Simulation summary

r2SCAN + SOC gives electrons in rock-salt TiC (Fm-3m) (remark: The undoped crystal's own electrons and holes change the coefficient by 10 μV/K or more up to 10²¹ per cm³ at 300 K, up to 10²¹ at 600 K and up to 10²¹ at 900 K, and the second set's often at heavier doping and lower temperature too. Those values hang on the overlap, and on giving electrons and holes the same relaxation time. r2SCAN can close a real gap. HSE06 gives these bands no gap) a S (900 K, doping 1e+18 cm⁻³) of -12 uV/K, a S (900 K, doping 1e+19 cm⁻³) of -12 uV/K, a S (900 K, doping 1e+20 cm⁻³) of -12 uV/K and a S (900 K, doping 1e+21 cm⁻³) of -15 uV/K. DFT (r2SCAN) gives Sr2Ca2In2N (I41/amd) a median phonon energy weighted by contribution to the resistivity at 77 K of 8.8 meV. DFT (r2SCAN) predicts that silver hexafluorophosphate (R-3) has a modulus of rigidity (G) of 7.4 GPa, a Young modulus of 19.7 GPa, a Poisson coefficient of 0.33, a density ρ of 4.09 g/cm³, a bulk modulus of elasticity of 19.8 GPa and a universal anisotropy factor A_U of 8.2. DFT (r2SCAN) predicts that YPSe (Pnma) has an elastic modulus c44 of 38.8 GPa, an elastic modulus c55 of 39.5 GPa and an elastic modulus c66 of 43.1 GPa. r2SCAN+rVV10 gives ThRb2Te3 (C2/m) a principal component of the electric field gradient at the thorium site of -0.75 ×10²¹ V/m², an asymmetry parameter of the electric field gradient at Th of 0.95, a magnitude of C_Q(Th) of 56.4 MHz and a position of the highest-frequency peak in the thorium NQR spectrum of 15.0 MHz. DFT (r2SCAN) predicts that In2Au3Ba (Cmcm) has a cell volume per atom of 25.2 Å3/atom. r2SCAN+rVV10 predicts that MnBaCsS4 (P2_1/m) has an effective density of states in the valence band at 300 K of 5.5e+19 cm^-3, a ΔE to next VB (same spin) of 0.00 eV and a magnitude of the VBM offset between spin channels of 0.22 eV. DFT (r2SCAN) predicts that Sc2Os5B4 (Pbam) has a cell volume per atom of 11.8 Å3/atom. DFT (r2SCAN) gives RuCoMnGe (F-43m) an interband ε_2 at 3 eV of 25 and an interband ε_2 at 5 eV of 9.6. DFT (r2SCAN) predicts that RuAlSr2O6 (Fm-3m) (at 300 K) has an upper cut-off frequency enclosing 50% of the integrated spectral thermal conductivity κ(ω) of 125 cm-1 and an upper cut-off frequency enclosing 90% of the integrated spectral thermal conductivity κ(ω) of 357 cm-1. hybrid DFT (HSE06) gives GeO2 on Ge(001) with Ga incorporated on Ge sites at the interface (1.55×10¹⁴ per cm²) (remark: an idealized interface; this method failed its lab check) a segregation energy from bulk Ge of -0.22 eV. DFT (r2SCAN) gives SrMgAu2Al (I-4m2) a spectral width of the hyperbolic regime of 0.00 eV and a mean interband ε″ (800–2500 nm) of 35. DFT (r2SCAN) predicts that Sr2Pd3AuSb4 (P-4m2) has a density ρ of 8.17 g/cm³. r2SCAN with HSE06 band edges predicts that a Mg dopant on a Ga site in AlGaO3 (Pna2_1) (site 4a at 0.18 0.84 0.19, in the growth that favours it most) (remark: further charges may be stable) has a formation energy at the VBM for charge state +1 of 1.94 eV and a formation energy at the VBM for charge state -1 of 2.97 eV. r2SCAN + SOC predicts that CB electrons in AsOF (Cc) has a maximum PF/τ at 300 K with a Seebeck coefficient of at least 100 μV/K in magnitude of 19 ×10¹⁰ W/(m K² s). r2SCAN+rVV10 with HSE06 band edges gives a F dopant on a Te site in Zn4Te3Se (P-43m) (in the growth that favours it most) a formation energy (E_F = E_g/2) of 1.63 eV. DFT (r2SCAN) predicts that CuMgCa3 (P2_1/m) has a ħω_p of 3.62 eV, a Fermi velocity v_F (rms) of 4.43 ×10⁵ m/s, a ρ·λ of 17.9 ×10⁻¹⁶ Ω m², a min. plasma freq. of 3.00 eV, a highest plasma frequency ω_p in any direction of 4.15 eV and a ρ × λ (best axis) of 14.6 ×10⁻¹⁶ Ω m². DFT (r2SCAN) gives Ti2CuO5 (C2/c) a cell volume per atom of 10.5 Å3/atom. hybrid DFT (HSE06) gives Cd4ZnS5 (R3m) a theoretical energy band gap of 2.19 eV. DFT (r2SCAN) gives Al7GaN8 (Cm) an elastic modulus c46 of -0.8 GPa. In the lab, LaOBr (P4/nmm) shows a band gap of 5.35 eV (powder, diffuse reflectance). hybrid DFT (HSE06) predicts that lanthanum oxybromide (P4/nmm) has a theoretical minimum direct band gap of 5.49 eV. hybrid DFT (HSE06) gives S on N's site in amorphous Si2N2O (mean over sites) (remark: this method missed its lab check in oxides; a learned potential made the glass; only 3 of 6 sites gave a value) a vertical charge transition level above the VBM, charge -1 to 0 of 0.66 eV and a vertical defect level below E_c, charge state -1 to 0 of 3.89 eV. DD-RSH-CAM predicts that MgCu2GeSe4 (I-42m) has a bandgap calculated with the DD-RSH-CAM functional of 1.97 eV. r2SCAN + SOC predicts that Zr3VPd12 (P4/mmm) has a spin contribution to the magnetization of 0.09 T.